Formula; Space group; lab value; Method; Directionally averaged high-frequency permittivity
rhombohedral Bi2Te3; R-3m; electronic permittivity = 85 (single crystal, in the basal plane, infrared optics); r²SCAN+rVV10 and r²SCAN; 24.24